Computed values

H<sub>14</sub>SiC<sub>4</sub>N<sub>2</sub>F<sub>6</sub> (space group P-1, triclinic) was studied in r²SCAN+rVV10 (remark: without LO-TO splitting), where its highest Γ-point phonon frequency equals 3438 cm-1.

Within PET-OMat-S (machine-learned potential), Nb<sub>3</sub>Ti<sub>2</sub>Mo (space group Amm2, orthorhombic) (remark: without LO-TO splitting) is found to have a highest Γ-point phonon frequency of 212 cm-1.

Within r²SCAN, La<sub>2</sub>Sc<sub>2</sub>AlN<sub>5</sub> (space group R3m, rhombohedral) (remark: without LO-TO splitting) is found to have a highest Γ-point phonon frequency of 611 cm-1.

Within PET-OMat-S (machine-learned potential), La<sub>2</sub>ScZn (space group P4mm, tetragonal) (remark: without LO-TO splitting) is found to have a highest Γ-point phonon frequency of 166 cm-1.

Within r²SCAN, LiNbO3-type ZnGeO<sub>3</sub> (space group R3c, rhombohedral) (remark: without LO-TO splitting) is found to have a highest Γ-point phonon frequency of 751 cm-1.

Within r²SCAN+rVV10, InTe<sub>2</sub> (space group C2/m, monoclinic) (remark: has imaginary modes; without LO-TO splitting) is found to have a highest Γ-point phonon frequency of 176 cm-1.

zinc-blende GaSb (space group F-43m) was studied in OFR2 (remark: without LO-TO splitting), where its highest Γ-point phonon frequency equals 226 cm-1. In experiments on it, the highest zone-centre phonon is 225.6 cm⁻¹ (zinc blende, Raman scattering).

PdTl<sub>2</sub>Cl<sub>6</sub> (space group Fm-3m, cubic) was studied in HSE (remark: without LO-TO splitting), where its highest Γ-point phonon frequency equals 347 cm-1.

Within PET-OMat-S (machine-learned potential), TiZrCN (space group P4mm, tetragonal) (remark: without LO-TO splitting) is found to have a highest Γ-point phonon frequency of 679 cm-1.

Within r²SCAN, CsLiGeF6 (space group P312) (+3% biaxial strain in the (0001) plane) (remark: without LO-TO splitting) is found to have a highest Γ-point phonon frequency of 605 cm-1.

Within GGA-PBEsol, HfNb2Ge (space group Cmcm) (remark: without LO-TO splitting) is found to have a highest Γ-point phonon frequency of 271 cm-1.

ZnMoN2 (space group P63/mmc) was studied in r²SCAN (remark: without LO-TO splitting), where its highest Γ-point phonon frequency equals 739 cm-1.